Calculated properties

With HSE06, we obtain for Hg2SnGeP4 (No. 82) a calculated smallest direct gap of 0.608 eV and a hole mass (harmonic mean over directions) of 0.106 m_e.
Calculations on Cd2Hg2SeTe3 (Amm2) with r2SCANh yield a calculated smallest direct gap of 0.486 eV.
Calculations on Al5As4Sb (No. 44) (+3.6% (001) biaxial strain, out-of-plane dimension fixed) with HSE06 yield a calculated smallest direct gap of 1.725 eV, an energy relative to the unstrained cell of 29.21 meV/atom and a mean in-plane stress, positive in tension of 5.030 GPa.
With HSE06, we obtain for the lithium tin chloride LiSn2Cl5 (No. 1) a calculated smallest direct gap of 3.941 eV, a hole mass (harmonic mean over directions) of 1.351 m_e, a shear modulus (Hill average) of 3.81 GPa, a Young's modulus (Hill average) of 9.24 GPa, a Poisson's ratio (Hill average) of 0.211 and a longitudinal speed of sound in a polycrystal of 1.885 km/s.
With PBEsol, we obtain for the (11-20) surface of CdZn4Se4Te (R3m) (8.2 Å film) a calculated smallest direct gap of 1.616 eV.
Calculations on the gallium selenide GaSe2 (No. 1) (+2.4% strain along [100], no Poisson relaxation) with HSE06 yield a calculated smallest direct gap of 1.536 eV and a hole mass (harmonic mean over directions) of 0.780 m_e.
With TASK, we obtain for the (010) face of barium niobium oxide BaNb2O6 (No. 12) (d_slab = 7.8 Å) a calculated smallest direct gap of 4.708 eV. In experiments on bulk BaNb2O6 (C2221), the band gap is 3.77 eV (powder, diffuse reflectance).
With DD-r2SCANH, we obtain for ZnSnTeO6 (No. 149) (constrained to the CdSnTeO6 lattice) a calculated smallest direct gap of 4.217 eV.
Calculations on a (11-20)-oriented CsBiSTe surface (No. 160) (d_slab = 8.7 Å) with r2SCAN+D4 yield a calculated smallest direct gap of 1.939 eV.
With PBE0, we obtain for In4GaAsSb4 (No. 44) (pressurized to 1.5 GPa) a calculated smallest direct gap of 0.900 eV.
Calculations on the tungsten chloride WCl6 (No. 162) with r2SCAN+rVV10 yield a calculated smallest direct gap of 1.862 eV.
With HISS, we obtain for a (11-20)-oriented Ba4SSe3 surface (No. 166) (d_slab = 11.5 Å) a calculated smallest direct gap of 2.692 eV.